The ionization energy is 760 kJ/mol for Co and 737 kJ/mol for Ni.